DFT results

With r²SCAN, we obtain for Al1 Nb1 Ru2 (Fm-3m, No. 225) (+1.5% [111] uniaxial strain, lateral dimensions fixed) a calculated energy gap of 0.00 eV.
Calculations on Cu1 F5 K1 (Imma, No. 74) with HSE06 yield a calculated energy gap of 2.37 eV.
With HSEsol, we obtain for Ge1 Pt1 Si2 Sr1 (I4mm, No. 107) a calculated energy gap of 0.00 eV.
With HSE06, we obtain for Al1 Mn5 (P4/mmm, No. 123) (remark: doubtful) a calculated energy gap of 0.00 eV.
Calculations on Ba2Ca2Bi2S (I4/mmm) with HSE06 yield a calculated energy gap of 1.02 eV.
With r²SCAN, we obtain for Au1 Ga2 La3 (P4/mmm, No. 123) (under biaxial strain of -2.25% in the (001) plane) a calculated energy gap of 0.00 eV.
With GW (G0W0@r²SCAN), we obtain for orthorhombic calcium hafnate a calculated energy gap of 6.88 eV.
With HSE06, we obtain for Sr2Co(BO3)2 (C2/m) a calculated energy gap of 4.67 eV. In experiments on it, the band gap is 3.5 eV (powder, UV-vis diffuse reflectance).